* RuCoNiAl3 [P4mm]: rMS-RPBEl volume 12.3 A^3/atom
* tetragonal carbon diselenide [#136], at 0.5 GPa, starting from the P42/mnm structure: r2SCAN+D3(BJ) volume 28.5 A^3/atom
* rhombohedral Cs3F3O3Te [#146]: DFT (r2SCAN) volume 21.6 A^3/atom
* rhombohedral Al6As3GaP4 [#160], (11-20) plane strained biaxially by -1%: DFT (PBEsol) volume 21.1 A^3/atom
* monoclinic B4Fe3O12Pu [#5]: r2SCAN+U volume 10.2 A^3/atom
* tetragonal CoPrSi [#129]: DFT (r2SCAN) volume 19.5 A^3/atom
* Na2MgSn [P63/mmc]: DFT (r2SCAN) volume 27.6 A^3/atom; vs experiment: volume 27.85 Å³/atom (293 K, diffraction)
* MnGaF5·2H2O [Imma]: r2SCAN+U volume 10.3 A^3/atom
* orthorhombic CdF8Na2Rh [#65]: DFT (r2SCAN) volume 14.2 A^3/atom
* cubic GeMnRhZr [#216]: revPBE0 volume 14.7 A^3/atom
* ZnCdTe2 [P-4m2]: bond-order (force field) volume 30.6 A^3/atom
* monoclinic B2O6RhY [#14]: DFT (r2SCAN) volume 9.5 A^3/atom